First-principles data

ordered Ti₀.₅Zr₀.₅Mo₂ (space group F4̄3m, No. 216) / MACE-MPA-0 (machine-learned potential) / volume 17.6 Å³/atom
Sr₂PrY₂As₄Br (space group P6₃/mmc, No. 194) / r²SCAN+rVV10 / volume 28.1 Å³/atom
Ag₄Li₂InGa (space group P4/mmm, No. 123) / r²SCAN+SOC / volume 16.7 Å³/atom
Cs2AgAuCl2F4 (space group Fmmm) / SevenNet-l3i5+D3(BJ) (machine-learned potential) / volume 23.7 Å³/atom
HfNi₄ (space group I4/m, No. 87) / r²SCAN-L / volume 12.5 Å³/atom
KNa₂LiFe₂Ti₂Si₈O₂₄ (space group Cc, No. 9) / r²SCAN+U / volume 11.6 Å³/atom; vs experiment: volume = 11.53 Å³/atom (293 K, diffraction)
In3VO4 (space group Imm2) / PET-OMAD-S (machine-learned potential) / volume 18.4 Å³/atom
Ca₃VAs₃ (space group Pnma, No. 62) / r²SCAN+rVV10 / volume 24.2 Å³/atom
Cd4SbAsI2 (space group I-4) / LDA / volume 34.0 Å³/atom
Cs₃HgI₅ (space group Pbca, No. 61) / r²SCAN+rVV10 / volume 47.6 Å³/atom
Ar (argon) (space group P6₃/mmc, No. 194), P = 3 GPa / rVV10 / volume 26.7 Å³/atom
KNaCdSnS₄ (space group I4̄, No. 82) / SCAN+rVV10 / volume 25.9 Å³/atom
SrZrN₂ (space group I4̄2d, No. 122), P = 3 GPa / r²SCAN-L / volume 17.1 Å³/atom
AgRuCl₆ (space group R3̄, No. 148) / r²SCAN / volume 23.2 Å³/atom
LiMgZnCoMn₂O₈ (space group Cmc2₁, No. 36) / r²SCAN+U / volume 9.6 Å³/atom
Nb2Al (space group I4/mmm) / r²SCAN / volume 17.4 Å³/atom